{"compound": "Al2 Ca5 N8 Si2", "space_group": "Pbcn", "method": "r²SCAN", "electron effective mass m_n* (density of states) [m₀]": 1.3, "300 K effective density of conduction-band states N_C [per cm³]": 3.9e+19, "gap to the next-higher conduction band [eV]": 0.00, "effective mass of holes [m₀]": 1.5, "hole DOS mass m_dh [m₀]": 2.2, "hole effective density of states (Nv) at 300 K [per cm³]": 8.4e+19}
{"compound": "O6 Os1 Sc1 Sr1", "space_group": "P312", "method": "r2SCAN shifted to the HSE06 gap", "theoretical optical absorption onset relative to E_g [eV]": 0.15, "absorption threshold for vertical transitions at α = 10 μm⁻¹ [eV]": 1.41, "direct optical absorption coefficient α at λ = 589 nm [per μm]": 0.00, "ideal PCE at 0.5 μm absorber thickness (direct transitions only) [%]": 17.8}
{"compound": "α-quartz SiO2", "space_group": "P3221", "system": "at 12 GPa", "method": "r²SCAN", "theoretical lowest direct bandgap [eV]": 7.440, "experiment": "SiO2 (P42/mnm) at ambient pressure: optical gap 8.75 eV (single crystal, 290 K, optical absorption threshold)"}
{"compound": "Cu3 Mg2 Pt1", "space_group": "R-3m", "method": "r²SCAN", "ρ [g/cm3]": 8.20, "energy above the lowest-energy combination of other phases [meV per atom]": -6, "cohesive energy (E_coh) [eV/atom]": 3.84, "density of states at the Fermi energy [per eV per atom]": 0.26}
{"compound": "Br4 Cs6 Te1", "space_group": "Cmcm", "method": "r2SCAN+rVV10", "volume per atom [A^3/atom]": 50}
{"compound": "Al3 Pd12 W1", "space_group": "P4/mmm", "method": "r²SCAN", "Pd–Al nearest-neighbor distance [Å]": 2.63, "nearest-neighbour Pd–Pd distance [Å]": 2.72, "W–Pd nearest-neighbor distance [Å]": 2.72}
{"compound": "F6 Ga1 Ta1", "space_group": "Fm-3m", "system": "electron transport", "method": "r2SCAN with spin–orbit coupling", "remark": "The electrons are so heavy that they may hop rather than move in bands, which the calculation assumes", "maximum PF/τ at 300 K [×10¹⁰ W/(m K² s)]": 5.7, "maximum PF/τ at 600 K [×10¹⁰ W/(m K² s)]": 3.8, "maximum PF/τ at 900 K [×10¹⁰ W/(m K² s)]": 2.7}
{"compound": "SnAu", "space_group": "P6/mmm", "system": "1 + 1 superlattice", "method": "PBEsol", "electronic DOS in a window of about ±0.4 eV centered on the Fermi energy [states/eV per atom]": 0.497}
{"compound": "Se8 Sn2 Zr3", "space_group": "C2/m", "system": "Sn on the Zr site, Wyckoff site 2a, (x, y, z) = (0, 0, 0), atomic chemical potentials minimizing the defect formation energy", "method": "r2SCAN+rVV10 with HSE06 band edges", "remark": "further charges may be stable", "defect formation energy at mid-gap [eV]": 0.30}
{"compound": "alpha-ZrI2", "system": "I-site O, on the 2e position, fractional coordinates 0.95, 0.25, 0.65", "method": "DD-RSH-CAM", "E(+/0) - E_VBM [eV]": 0.34, "E_CBM - E(+/0) [eV]": 0.25}
{"compound": "La1 Ni3 Pt2", "space_group": "Cmmm", "method": "r²SCAN", "μ_0M [T]": 0.20, "degree of spin polarisation at the Fermi energy [%]": -49}
{"compound": "Cu2 Ge1 Hg1 S1 Se3", "space_group": "Cm", "system": "T = 300 K", "method": "r²SCAN", "median free path of the heat carriers [nm]": 77, "median velocity of the phonons responsible for heat conduction [km/s]": 1.8, "median τ of heat-carrying phonons [ps]": 40}
{"compound": "Ti2CoAl5", "space_group": "P4/mmm", "method": "PBEsol", "incompressibility [GPa]": 125}
{"compound": "O8 Rh3 Sc2", "space_group": "C2/m", "method": "r²SCAN", "EFG tensor eigenvalue V_zz for Sc [×10²¹ V/m²]": -3.69, "electric field gradient asymmetry η at the scandium nucleus": 0.31, "abs(C_Q) for Sc [MHz]": 19.6, "Sc NQR frequency ν_NQR (highest line) [MHz]": 4.16}
{"compound": "Ca1 Cs2 Ge1 I6", "space_group": "P4/mmm", "method": "r2SCAN+rVV10", "energy above hull (E_hull) [meV per atom]": 32, "cohesive energy (E_coh) [eV/atom]": 3.02, "ρ [g/cm3]": 4.37, "spin-orbit-corrected formation energy per atom [eV/atom]": -1.349}
{"compound": "LaNi10Si2", "space_group": "Immm", "method": "r²SCAN", "average QTAIM atomic volume of La [Å^3]": 17.9, "average QTAIM atomic volume of Ni [Å^3]": 11.5, "average QTAIM atomic volume of Si [Å^3]": 12.2}